Computed values

VSbF5 (C2/c) by HSE06 => calculated minimum direct band gap 2.20 eV, calculated Eg (with SOC) 2.15 eV
As₄B₅P (No. 119) by HSE06 => calculated minimum direct band gap 1.60 eV, calculated Eg (with SOC) 1.53 eV, ρ 4.86 g/cm3, energy above the lowest-energy combination of other phases 30 meV per atom
CuCd2AlTe4 (I-42m) by HSE06+D3 => calculated minimum direct band gap 2.03 eV, ρ 5.77 g/cm3, energy above the lowest-energy combination of other phases 14 meV per atom
orthorhombic praseodymium scandium oxide by r²SCAN (remark: 4f levels left out) => calculated minimum direct band gap 4.87 eV [experiment: band gap = 4.74 eV]
BaNa₂Se₄Ti (No. 121) by HSE06 => calculated minimum direct band gap 2.53 eV, calculated Eg (with SOC) 2.51 eV
Ba₄O₁₂Ru₃Y (No. 8) by HSE06 => calculated minimum direct band gap 1.63 eV
Nb₂S₁₀Si (No. 18) by HSE06 => calculated minimum direct band gap 1.18 eV
La₂O₂(CN₂) (lanthanum oxycyanamide) (No. 164) by r²SCAN => calculated minimum direct band gap 4.20 eV
FrNiAsO4 (R-3) by HSE06 => calculated minimum direct band gap 4.44 eV, calculated Eg (with SOC) 4.44 eV
Ta3SeCl7 (P3m1) by HSE06 => calculated minimum direct band gap 1.64 eV, calculated Eg (with SOC) 1.65 eV, calculated direct band gap with SOC 1.65 eV
half-Heusler ErPdSb by HSE06 (remark: 4f levels left out) => calculated minimum direct band gap 1.28 eV, calculated Eg (with SOC) 0.36 eV, calculated direct band gap with SOC 1.20 eV [experiment: band gap = 0.28 eV (polycrystal, Arrhenius slope of high-temperature resistivity)]
RbSi2BO6 (P212121) by HSE06 => calculated minimum direct band gap 7.23 eV, calculated Eg (with SOC) 7.23 eV
BiVO2(SeO3)2 (P21/c) by B3LYP (remark: it relaxed far from the starting structure) => calculated minimum direct band gap 4.59 eV
CeF₅KOTl₂ (No. 107) by r²SCAN => calculated minimum direct band gap 2.66 eV, calculated Eg (with SOC) 2.54 eV
InNaTe (No. 63) by HSE06 => calculated minimum direct band gap 0.46 eV, calculated Eg (with SOC) 0.32 eV, calculated direct band gap with SOC 0.41 eV
BiMnO₃ (bismuth manganese trioxide) (No. 62) by HSE06 => calculated minimum direct band gap 1.67 eV, calculated Eg (with SOC) 1.63 eV [experiment: BiMnO3 (monoclinic distorted perovskite, C2/c): band gap = 0.9 eV (powder, soft X-ray emission and absorption)]